Within LDA, In$_2$NP in P$\bar{6}$m2 is found to have a mean atomic volume of 22.9 A^3/atom.

LaBC in I4mm was studied in r2SCAN, where its a-axis length equals 4.066 Å and its c-axis lattice parameter equals 6.901 Å.

SrAl$_2$SiP in P3m1 was studied in PBEsol, where its phonon contribution to the resistivity at room temperature along the best-conducting axis equals 23.04 μΩ cm, its resistivity anisotropy ρ$_{max}$/ρ$_{min}$ equals 4.08, its phonon-limited electrical resistivity at 77 K from the Ziman formula equals 4.87 μΩ cm, its phonon-limited temperature coefficient of resistivity α (300 K) equals 0.37 % per K, its Drude relaxation time at room temperature equals 7.3 fs and its PBEsol plasma energy equals 4.67 eV.

D022 TiAl$_3$ (+0.8% uniaxial strain along [001]) was studied in PBEsol, where its a-axis length equals 3.810 Å, its c-axis lattice parameter equals 8.624 Å, its density ρ equals 3.416 g/cm^3, its average nearest-neighbor distance equals 2.694 Å, its shortest Ti–neighbor distance in the first coordination shell equals 2.694 Å and its longest Ti bond length in the first coordination shell equals 2.877 Å. Experimentally, unstrained TiAl3 (I4/mmm) has a = 3.854, c = 8.584 Å (diffraction). Experimentally, unstrained TiAl3 (I4/mmm) has a density of 3.4 g/cm³.